First-principles data

r2SCAN gives the Th$_6$Mg$_{23}$(100) surface (space group Fm-3m) (Th$_4$Mg$_3$ termination above 4 Mg) a work function of 3.38 eV. r2SCAN predicts that the half-Heusler HfIrSb(331) surface (Sb termination above Ir) has a work function of 4.40 eV. EV93 gives the Fe$_2$Pt(001) surface (space group I4$_1$/amd) (22.6 Å film) a work function of 4.18 eV. r2SCAN predicts that the (110) surface of Ti7TaN8 (space group Fm-3m) (ending in Ti3TaN4 over Ti4N4) has a work function of 3.27 eV. PBEsol predicts that the CoSn$_4$(010) surface (space group Ccce) (11.5 Å film) has a work function of 4.24 eV. r2SCAN predicts that the Sc$_2$InSn$_3$(116) surface (space group I4$_1$/amd) has a work function of 4.03 eV. r2SCAN gives the FeGa$_4$Al(001) surface (space group I4/mcm) (2 Ga termination above Fe) a work function of 4.37 eV. r2SCAN predicts that the Mn5Si3-type Y$_5$Si$_3$(0001) surface has a work function of 2.35 eV. In experiments on Y5Si3 (P63/mcm), the work function is 3.5 eV. r2SCAN predicts that the CaPdIn$_4$(100) surface (space group Cmcm) has a work function of 4.06 eV. r2SCAN gives the Y$_5$N$_4$(01-14) surface (space group P-3m1) a work function of 2.32 eV. r2SCAN predicts that the Ta$_2$C(001) surface (space group Pnma) (half a plane of Ta termination above C, C and 4 Ta) has a work function of 3.92 eV. r2SCAN gives the pyrochlore Nd$_2$Pt$_2$O$_7$(331) surface (2 O termination above NdPt (out of NdPt$_3$) and 2 O) a work function of 5.10 eV. r2SCAN gives the CoPt$_2$(110) surface (space group I4$_1$/amd) (8.0 Å film) a work function of 4.82 eV. r2SCAN gives the (101) surface of HfNb2Si2 (space group P4/mbm) (10.8 Å film) a work function of 3.68 eV. r2SCAN predicts that the Y$_{12}$MgCo$_5$(101) surface (space group Immm) has a work function of 3.34 eV. r2SCAN gives the VO$_2$(60-1) surface (space group C2) a work function of 4.99 eV. As measured, VO2 (P21/c) has a work function of 4.81 eV. r2SCAN gives the Co$_4$GaGe$_3$(11-20) surface (space group R3) (Ge termination above CoGe) a work function of 4.82 eV. rVV10 gives a two-dimensional (2D) nanosheet of NbMoS$_2$Se$_2$ (space group C2/m) (2 layers) a work function of 5.89 eV. r2SCAN gives the Fe$_3$Si(111) surface (space group Fm-3m) (half a plane of Fe termination above Fe and Si) a work function of 3.99 eV. r2SCAN gives the Ir$_3$Si$_4$(100) surface (space group Pnma) (half a plane of Si termination above Si and Ir) a work function of 4.86 eV. SOGGA gives the Pt$_2$CuZn(100) surface (space group I4/mmm) (5.9 Å film) a work function of 5.11 eV. r2SCAN predicts that the (22-43) surface of ScSn2 (space group P6222) has a work function of 3.84 eV. r2SCAN gives the (01-12) surface of Ta6Zn7 (space group R-3m) a work function of 4.29 eV. r2SCAN predicts that the Sr$_2$Pt$_3$AuGa$_4$(112) surface (space group P-4m2) (PtGa termination above Sr$_2$PtAuGa$_2$) has a work function of 3.63 eV.